Q: What does r2SCAN with HSE06 band edges give for interstitial O in Al11O15N (P1) (in the growth that favours it most)?
A: The formation energy at the VBM for charge state -1 is 9.58 eV and the formation energy at the VBM for charge state -2 is 13.72 eV.

Task: estimate the HSE06 hybrid DFT result for perovskite FeDyO3 (based on the r²SCAN + U crystal structure) (remark: on the structure from r²SCAN+U).
Answer: optical permittivity ε_opt 4.98

Q: What does r2SCAN+rVV10 give for Al3SbO6 (Cmc21, orthorhombic)?
A: The volume is 12 A^3/atom.

Q: What does r2SCAN meta-GGA give for GaAl3N4 (R-3m) (-0.75% uniaxial strain along [1-100])?
A: The strain energy per atom is 0.861 meV per atom and the stress along the uniaxial loading direction (positive for tension) is -4.149 GPa.

Q: What does r2SCAN meta-GGA give for U2Co2Au5Ge4 (I4/mmm)?
A: The formation enthalpy is -0.2 eV atom⁻¹.

Task: estimate the HISS result for a slab model of the (110) surface of CuIrTi4 (thickness ~8 Å, Au replacing the outermost Cu atoms).
Answer: total magnetic moment per atom 0.2 μB per atom

Task: estimate the r2SCAN + SOC result for mobile holes (h⁺) in ordered CuIn0.5Al0.5S2 (I-4, tetragonal) (remark: The undoped crystal's own electrons and holes change the coefficient by 10 μV/K or more up to 10¹⁸ per cm³ at 900 K, and the second set's often at heavier doping and lower temperature too. Those values hang on the gap, and on giving electrons and holes the same relaxation time. r2SCAN usually makes a gap too narrow. HSE06 gives these bands a gap of 2.06 eV).
Answer: Seebeck coefficient S at T = 900 K and doping concentration 1e+18 cm⁻³ 742 μV/K, Seebeck coefficient S at T = 900 K and doping concentration 1e+19 cm⁻³ 610 μV/K, Seebeck coefficient S at T = 900 K and doping concentration 1e+20 cm⁻³ 413 μV/K and Seebeck coefficient S at T = 900 K and doping concentration 1e+21 cm⁻³ 220 μV/K

Q: What does PET-OMat-S (machine-learned potential) give for Ca4AlAs (P4/mmm)?
A: The elastic constant C44 is 13.16 GPa, the ν (Hill average) is 0.264, the longitudinal acoustic velocity (polycrystalline average) is 4.767 km/s, the transverse acoustic velocity v_T in polycrystalline form is 2.700 km/s and the Debye temperature from elastic wave velocities is 280.3 K.

Q: What does r2SCAN+rVV10 give for SrAl4O7 (C2/c)?
A: The total magnetic moment per atom is 0.0 μB per atom.

Task: estimate the r2SCAN meta-GGA result for Al2Fe10Sm (Immm, orthorhombic).
Answer: volume 14 A^3/atom

Q: What does r2SCAN meta-GGA give for ordered YP0.25Sb0.75 (Cmmm, orthorhombic)?
A: The volume is 28 A^3/atom.

Q: What does r2SCAN+D3(BJ) give for ordered CdGe0.5Si0.5N2 (I-4, tetragonal)?
A: The static dielectric constant is 11.

Task: estimate the r2SCAN with HSE06 band edges result for As_Sc in xenotime-type ScAsO4 (at the allowed chemical potentials that minimize its formation energy) (remark: further charges may be stable).
Answer: formation energy (E_F = E_g/2) 1.50 eV

Q: What does DD-RSH-CAM give for Cu_Mg in Mg3Rb4H10 (Cmce, orthorhombic) (8f site at (0, 0.12, 0.84)) (remark: further charges may be stable)?
A: The E(−1/0) - E_VBM is 3.82 eV and the E_CBM - E(−1/0) is 2.25 eV.

Task: estimate the r2SCAN+rVV10 result for a film of 413 MAX phase AlTi4N3 (0001) on cubic SiGe (110).
Answer: shortest distance across the interface 2.49 angstrom and interface dipole (ID) 0.09 eV

Q: What does GGA-PBEsol give for the (11-20) surface plane of Al3GaN3As (P3m1, trigonal) (film thickness 6.5 Å)?
A: The CBM depth below vacuum is 4.0 eV.

Q: What does r2SCAN meta-GGA give for SnCuNaO3 (Pnma, orthorhombic)?
A: The Cu 3d PDOS per atom integrated over occupied states is 9.6, the DOS-weighted average of E − E_VBM over occupied Cu 3d states is -1.46 eV, the Sn 5s PDOS per atom integrated over occupied states is 0.7, the DOS-weighted average of E − E_VBM over occupied Sn 5s states is -8.06 eV, the Sn 5p PDOS per atom integrated over occupied states is 0.9 and the DOS-weighted average of E − E_VBM over occupied Sn 5p states is -5.51 eV.

Task: estimate the r2SCAN meta-GGA result for In5Co2Ca (Immm, orthorhombic).
Answer: average spin moment m_s per Co site including the moments it induces 0.90 μ_B

Q: What does r2SCAN meta-GGA give for Ir2NiTa (P4/mmm, tetragonal)?
A: The computed SOC-corrected band gap is 0.00 eV.

Task: estimate the r2SCAN+rVV10 result for As16S17 (P1).
Answer: shear modulus 6 GPa and Young's modulus (Y) 15 GPa

Task: estimate the GGA-PBEsol result for CdS (R3m, rhombohedral) (remark: without LO-TO splitting).
Answer: highest optical phonon frequency at Γ 294 cm⁻¹
Experimentally, CdS (F-43m) has a highest zone-centre phonon of 246 cm⁻¹ (film, 4.1 nm, 100 K, in situ resonant Raman).

Task: estimate the r2SCAN shifted to the HSE06 gap result for Y(HCO2)3 (R3m, rhombohedral).
Answer: index of refraction at 589 nm for light polarized perpendicular to the c-axis 1.73 and c-axis refractive index at 589 nm 1.71

Task: estimate the r2SCAN meta-GGA result for Pt2Pd7 (P-31m, trigonal).
Answer: K_0 201 GPa

Q: What does r2SCAN meta-GGA give for Al4Pd2Zr3 (C2/m, monoclinic)?
A: The DOS(E_F) is 0.67 per eV per atom.

Q: What does r2SCAN + SOC give for mobile holes (h⁺) in Pt2LaB (P6222, hexagonal) (remark: The undoped crystal's own electrons and holes change the coefficient by 10 μV/K or more up to 10²¹ per cm³ at 300 K, up to 10²¹ at 600 K and up to 10²¹ at 900 K, and the second set's often at heavier doping and lower temperature too. Those values, of which some even have their sign reversed, hang on the overlap, and on giving electrons and holes the same relaxation time. r2SCAN can close a real gap. HSE06 gives these bands no gap)?
A: The Seebeck coefficient S at T = 900 K and doping concentration 1e+18 cm⁻³ is -3 μV/K, the Seebeck coefficient S at T = 900 K and doping concentration 1e+19 cm⁻³ is -3 μV/K, the Seebeck coefficient S at T = 900 K and doping concentration 1e+20 cm⁻³ is -3 μV/K and the Seebeck coefficient S at T = 900 K and doping concentration 1e+21 cm⁻³ is -1 μV/K.

Q: What does r2SCAN meta-GGA give for NiCoFe2 (Fm-3m, cubic)?
A: The shear modulus is 48 GPa and the Young's modulus (Y) is 132 GPa.

Task: estimate the r2SCAN meta-GGA result for Pt7Y (Fm-3m, cubic).
Answer: average Bader charge of Y 1.79 e and average Bader charge of Pt -0.26 e

Task: estimate the GGA-PBEsol result for Al2Ca3As4 (C2/c, monoclinic) (remark: doubtful).
Answer: mean clamped-ion dielectric constant 10.16 and zero-frequency electronic refractive index (directional average) 3.188

Q: What does r2SCAN meta-GGA give for Fe6Co (C2/m)?
A: The volume is 12 A^3/atom.

Task: estimate the r2SCAN meta-GGA result for ordered VW0.25Mo0.75 (Pmmm, orthorhombic).
Answer: product of resistivity and electron mean free path along the least favourable axis 7.71 ×10⁻¹⁶ Ω m²

Task: estimate the r2SCAN meta-GGA result for Zn5AuSc6 (Cmmm, orthorhombic).
Answer: elastic modulus c44 71.5 GPa, elastic modulus c55 73.1 GPa and elastic modulus c66 25.4 GPa

Q: What does r2SCAN meta-GGA give for PtSrBa2 (Pnna, orthorhombic)?
A: The volume is 49 A^3/atom.